Computed values

crystal, space group, case, method, remark, result, experimental value
tetragonal Rb2Li2TeSe, P4mm, -, r2SCAN+rVV10, -, in-plane (ab) hole effective mass 0.81 m₀; c-axis hole effective mass 11 m₀, -
CuAu5Bi, P4/mmm, -, DFT (r2SCAN), -, maximum ρλ over the transport axes 12.8 ×10⁻¹⁶ Ω m², -
tetragonal Pt4Ni, I4/m, "(110) surface, film thickness 12.9 Å", DFT-LDA, -, average DOS within approximately ±0.2 eV of the Fermi level 1.925 states/eV per atom; electron spin polarization in an energy window around EF -17.41 %; maximum local spin moment 0.650 Bohr magnetons, -
orthorhombic Y2Cu2O5, Pnma, -, "r2SCAN+U with independent particles and r2SCAN+U's gap, where absorption reaches 1 per μm", "by direct transitions alone, 0.12 eV above the indirect gap", threshold energy hν for an absorption coefficient of 1 per micron 1.36 eV, -
monoclinic AgNCO, P2_1/m, "point defect Cl_O, on 1 of 8 sublattice sites", r2SCAN+rVV10, -, net spin magnetic moment per cell 0.958 Bohr magnetons; maximum local spin moment 0.176 Bohr magnetons, -
monoclinic C5H4IN2O2Rh, P2_1/c, -, r2SCAN+rVV10, -, cell volume per atom 14 Å3/atom, "volume 15.09 Å³/atom (180 K, diffraction)"
rhombohedral Fe2Ni2Ga, R-3m, -, DFT (r2SCAN), -, cell volume per atom 12 Å3/atom, -
orthorhombic WRu2Ir, Amm2, -, DFT (r2SCAN), -, lightness (L*) 83; CIE a* 0.00; b* (CIELAB color) -1; CIELAB chroma C* 1, -
orthorhombic Au6Ag2Ge, Cmmm, "(010) surface, film thickness 21.1 Å", DFT (r2SCAN), -, surface energy per unit area 1.0 J/m^2, -
hexagonal Sc4GeC2Bi, P-6m2, -, DFT (r2SCAN), -, stiffness matrix element C11 202 GPa; stiffness matrix element C12 67.1 GPa; stiffness matrix element C13 48.3 GPa; stiffness matrix element C33 191 GPa; stiffness matrix element C44 54.9 GPa, -
Pca21 CoAsS(010) on I-4 Cu2ZnSnS4(100), -, -, r2SCAN+rVV10 with HSE06 band edges, -, barrier height for holes going from CoAsS to Cu2ZnSnS4 -0.14 eV; barrier height for electrons going from Cu2ZnSnS4 to CoAsS 0.32 eV, -
trigonal NiSbAsO6, P-31c, -, r2SCAN+U, -, 1D u_rms(Ni) at 298 K 0.070 Å; 1D u_rms(Sb) at 298 K 0.057 Å; 1D u_rms(As) at 298 K 0.055 Å; 1D u_rms(O) at 298 K 0.069 Å, -
orthorhombic Rb2Na4Ni2O5, Pnnm, -, r2SCAN+rVV10, -, formation energy from the elements -1.3 eV atom⁻¹, -
monoclinic Pd2Pt3Cu3, C2/m, -, DFT (r2SCAN), -, absorption cross section per unit volume of a small sphere in water from 400 to 700 nm 15 μm²/μm³; absorption cross section per unit volume of a small sphere in water from 700 to 1350 nm 3.2 μm²/μm³, -
hexagonal GdScH2Br4, P-6m2, 155Gd Mössbauer parameters, r2SCAN+rVV10, -, gadolinium isomer shift δIS (rel. to source in SmPd3 matrix) 0.56 mm/s; Gd quadrupole interaction eQV_zz 4.00 mm/s; electric field gradient Vzz at Gd 9.08 ×10²¹ V/m²; EFG asymmetry (Gd) 0.00, -
La4Pt2Au3, P-3m1, -, DFT (r2SCAN), -, real permittivity ε′ at 633 nm -5.2; absorptive part ε2 of the complex permittivity for 633 nm light 12, -
Cr2MoO8, Cmm2, -, r2SCAN+U+rVV10, -, electric field gradient Vzz at Cr 11.4 ×10²¹ V/m²; EFG asymmetry (Cr) 0.57; Cr quadrupolar coupling constant CQ (absolute value) 41.3 MHz; highest-frequency Cr NQR line 21.7 MHz; electric field gradient Vzz at Mo 17.3 ×10²¹ V/m²; EFG asymmetry (Mo) 0.23, -
monoclinic Ba6Bi2SbAt3, C2/m, -, r2SCAN+rVV10, -, energy above the convex hull 0.0 meV/atom; theoretical density 5.84 g/cm3; formation energy with SOC -1.459 eV atom⁻¹, -
tetragonal Rh2Pt9Cu, P4/mmm, -, DFT (r2SCAN), -, average Bader volume per Rh atom 13.3 Å³; average Bader volume per Pt atom 15.6 Å³; average Bader volume per Cu atom 9.9 Å³, -
orthorhombic LaOSe, Cmce, "temperature: 900, bands: hse06, carriers: electrons, doping: 19", strained cells' stresses (r2SCAN), -, P-wave modulus (AMSET input) 143 GPa, -
Sr2Ni3, Cmce, -, DFT (r2SCAN), -, elastic shear modulus 26 GPa; elastic modulus (E) 69 GPa, -
BaGaTeO6, P-31c, -, DFT (r2SCAN), -, local magnetic moment on O 0.16 Bohr magnetons, -
trigonal InZrTe2, P-3m1, -, r2SCAN+rVV10, -, formation energy from the elements -0.7 eV atom⁻¹, -
hexagonal BaAl(BO3)F2, P-62c, (0001) surface, DFT (r2SCAN), -, surface energy per unit area 0.7 J/m^2, -
rhombohedral GeSe, R-3m, "free-standing 2D crystal, number of layers: 1", r2SCAN+rVV10, -, directional harmonic mean hole mass ⟨1/mh*⟩⁻¹ 1.736 m₀, -
orthorhombic La7Co2Sn3, Cmmm, -, DFT (r2SCAN), -, theoretical energy gap including spin-orbit interaction 0.00 eV, -
tetragonal ScPd5Se, P4/mmm, -, DFT (r2SCAN), -, scandium 3d density of states at the Fermi energy per eV per scandium atom 0.35; palladium 4d density of states at the Fermi energy per eV per palladium atom 0.38; selenium 4p density of states at the Fermi energy per eV per selenium atom 0.66, -
orthorhombic Rb2MnTiS4, Fddd, -, r2SCAN+rVV10, -, theoretical bandgap 1.2 eV, -
rhombohedral Li6USe6, R-3m, -, r2SCAN+rVV10 shifted to the HSE06 gap, -, n(0) 2.30; ion-clamped dielectric constant 5.30; index of refraction at 589 nm 2.71; Δn(λ → ∞) 0.006; birefringence value (Δn) at λ = 589 nm 0.083; threshold energy for direct absorption of 1 per micrometer 1.97 eV, -
monoclinic TiSnS4, P2/m, -, r2SCAN+rVV10, -, E_vac − E_CBM (monolayer) 6.36 eV; layer thickness between outermost atomic planes 2.88 Å; monolayer strain on release from the crystal 0.0 %; interlayer d-spacing of the bulk 5.83 Å; shortest interatomic distance between layers 3.61 Å, -
tetragonal Cd4Te2SeS, I-42m, point defect V_Te, r2SCAN+rVV10 with HSE06 band edges, further charges may be stable, zero-phonon transition energy for electron capture by the q = +1 defect 0.99 eV; average vibrational quantum for electron capture by a centre of charge +1 12 meV; classical ΔEb for nonradiative electron capture at charge +1 0.01 eV, -
stannite CuZn2GaSe4, -, -, DFT (r2SCAN), -, centre of the most intense infrared absorption band 210 cm^-1; maximum IR mode intensity 366 km/mol; sum of infrared (IR) band intensities 1287 km/mol; highest polar LO phonon frequency 260 cm^-1, -